DFT results

## CaAu4Sb2 [R-3m]
optB88-vdW results
remark: without LO-TO splitting
highest phonon wavenumber at q = 0 (without LO–TO splitting): 151 1/cm

## PtCu3Al [R3m, no. 160]
GAM results
average DOS within approximately ±0.4 eV of the Fermi level: 0.390 states/eV per atom

## CrMn6Ge6 [P6/mmm, no. 191]
r2SCAN results
spontaneous magnetization: 0.63 T
spin polarization P at the Fermi energy: -36 %

## WAlB [Cmcm], dilute Cu solute
r2SCAN results
enthalpy of dissolution per Cu atom: -0.16 eV
solution energy of Cu at the solubility limit: 0.10 eV
Cu impurity relaxation volume Ω_rel: -1.9 Å³
enthalpy of solution at saturation relative to that from the pure element: 0.26 eV

## Ta3Au2 [I4/mmm, no. 139], (001) surface plane, 7.6 Å film
HSE03 results
E_vac − E_F: 4.84 eV

## LiPb7Sn8Te16 [Cm, no. 8]
HSEsol results
total magnetic moment per atom: 0.00 μB per atom

## B-Nb2O5 [C2/c], holes
HSE06+SOC results
absolute Seebeck coefficient S(T = 600 K) at doping level N = 1e+18 cm⁻³: 747 μV K⁻¹
absolute Seebeck coefficient S(T = 600 K) at doping level N = 1e+19 cm⁻³: 549 μV K⁻¹
absolute Seebeck coefficient S(T = 600 K) at doping level N = 1e+20 cm⁻³: 351 μV K⁻¹
absolute Seebeck coefficient S(T = 600 K) at doping level N = 1e+21 cm⁻³: 165 μV K⁻¹

## WTeSe on BiOBr
r²SCAN+rVV10 results
binding energy per unit area: 13.86 meV/Å^2
vertical distance between the layers: 3.484 Å
interface dipole energy: 0.036 eV

## La5Ge3S [P63/mcm, no. 193]
r2SCAN results
spontaneous magnetization: 0.043 T
spin polarization P at the Fermi energy: 75 %

## Ca2MgSn [P4/mmm, no. 123]
r2SCAN results
Ca 3d projected DOS at the Fermi level (states/eV per Ca atom): 0.25
Sn 5s projected DOS at the Fermi level (states/eV per Sn atom): 0.008
Sn 5p projected DOS at the Fermi level (states/eV per Sn atom): 0.45

## half-Heusler TiCoSb, (331) surface plane, no spin
r2SCAN results
remark: may be polar
surface energy per unit area: 2.08 J/m²

## C40 TaGe2
TM results
mean atomic volume: 15.7 Å^3/atom
measured: volume 15.79 Å³/atom (diffraction)

## CaCo4(TeO3)4Cl2 [C2/c]
r²SCAN+U+rVV10 results
mean atomic volume: 15.5 Å^3/atom
measured: volume 15.96 Å³/atom (296 K, diffraction)

## BaMn2O3 [Immm, no. 71], (011) surface plane, terminated by half a layer of Ba, with O beneath
r²SCAN+U results
calculated energy gap at the surface: 1.51 eV

## K2PaTaO6 [P4mm, no. 99]
r2SCAN results
calculated E_gap: 3.53 eV

## Nb2V3Ge [P63/mmc, no. 194]
r2SCAN results
calculated E_gap: 0.00 eV

## Sc2YAl2N5 [R3m, no. 160]
r²SCAN+D3(BJ) results
mean atomic volume: 10.6 Å^3/atom

## SrZnV2O7 [P21/c, no. 14]
r2SCAN results
remark: without LO-TO splitting
highest phonon wavenumber at q = 0 (without LO–TO splitting): 964 1/cm

## Rb3AuH [P21/m]
r²SCAN+rVV10 results
shortest Rb–H distance: 2.86 Å
shortest Rb–Au distance: 3.39 Å

## ML BiOI in contact with W(110)
r²SCAN+rVV10 with HSE06 band edges results
remark: this method failed a lab check: a barrier's change between two contacts, against spectra
Schottky barrier height for holes: 2.63 eV

## RbEuIrH6 [F-43m, no. 216]
r2SCAN results
average electron effective mass: 0.78 mₑ

## Cs4PuF7 [C2/m, no. 12]
r²SCAN+U results
magnetic moment on the plutonium atom: 4.35 Bohr magnetons

## CeCu6O8Cl [Fm-3m]
HSE06 results
calculated band gap in one spin channel: 2.72 eV

## Ba2YCu5S6 [C2/m, no. 12], at 300 K
r2SCAN results
50% thermal conductivity accumulation frequency at 100 nm grain size: 42 1/cm
90% thermal conductivity accumulation frequency at 100 nm grain size: 119 1/cm